{"compound": "Zn2OS", "space_group": "I-42d, No. 122", "method": "DFT-r2SCAN", "B/G": 2.78, "vl [km s⁻¹]": 5.73, "shear wave velocity [km s⁻¹]": 2.82, "Debye velocity [km s⁻¹]": 3.17, "Debye temperature (ΘD) [K]": 381, "κ_min [W m-1 K-1]": 1.0}
{"compound": "CaMn2P2", "space_group": "P-3m1", "method": "DFT-HSE06", "calculated Eg [eV]": 1.54}
{"compound": "WZn2SrN4", "space_group": "I-42m, No. 121", "system": "holes", "method": "HSE06 with spin–orbit coupling", "300 K Seebeck coefficient when doped to 1e+18 carriers per cubic centimeter [μV K⁻¹]": 594, "300 K Seebeck coefficient when doped to 1e+19 carriers per cubic centimeter [μV K⁻¹]": 396, "300 K Seebeck coefficient when doped to 1e+20 carriers per cubic centimeter [μV K⁻¹]": 211, "300 K Seebeck coefficient when doped to 1e+21 carriers per cubic centimeter [μV K⁻¹]": 95}
{"compound": "rutile-type RuO2", "system": "Na_Ru, 1 in 8", "method": "DFT (LDA)", "density of states within about 0.4 eV of the Fermi energy [states/eV per atom]": 0.569}
{"compound": "MnMo3C2", "space_group": "Pc, No. 7", "method": "DFT-r2SCAN", "average volume per atom [Å³ per atom]": 12.1}
{"compound": "Ca4MnF10", "space_group": "R-3m", "system": "(01-15) surface, ending in 5 F over Ca4Mn, from the bulk band edges", "method": "DFT-HSE06", "surface EA [eV]": 0.85}
{"compound": "NaCs2NF6", "space_group": "Fm-3m, No. 225", "system": "at 6 GPa", "method": "DFT-r2SCAN", "calculated Eg [eV]": 3.23}
{"compound": "wurtzite ZnTe", "space_group": "P6_3mc, No. 186", "system": "+2% biaxial strain in the (11-20) plane", "method": "PBEsol+D3(BJ)", "remark": "without LO-TO splitting", "maximum zone-center phonon frequency (no LO-TO splitting) [cm-1]": 196, "experiment": "unstrained ZnTe (zinc blende, F-43m): highest zone-centre phonon 177 cm⁻¹ (single crystal, 300 K, off-resonance Raman)"}
{"compound": "PdCu2Al4", "space_group": "I4/mmm", "method": "DFT-r2SCAN", "main component Vzz of the EFG tensor at Pd [×10²¹ V/m²]": -4.39, "electric field gradient asymmetry η at the palladium nucleus": 0.00, "absolute value of eQV_zz/h at the palladium nucleus [MHz]": 70.1, "highest-frequency Pd NQR line [MHz]": 21.0, "main component Vzz of the EFG tensor at Cu [×10²¹ V/m²]": -2.31, "electric field gradient asymmetry η at the copper nucleus": 0.13}
{"compound": "InRhZr", "space_group": "Pnma, No. 62", "method": "DFT-r2SCAN", "PDOS(EF) of zirconium 4d orbitals per eV per atom of Zr": 0.76, "PDOS(EF) of rhodium 4d orbitals per eV per atom of Rh": 0.28, "PDOS(EF) of indium 5s orbitals per eV per atom of In": 0.028, "PDOS(EF) of indium 5p orbitals per eV per atom of In": 0.26}
{"compound": "Sn4InPt3Ba2", "space_group": "P-4m2, No. 115", "method": "DFT-r2SCAN", "average volume per atom [Å³ per atom]": 25.3}
{"compound": "Ti3NbSe8", "space_group": "R-3m", "method": "r²SCAN+rVV10", "formation energy from the elements [eV per atom]": -1.21}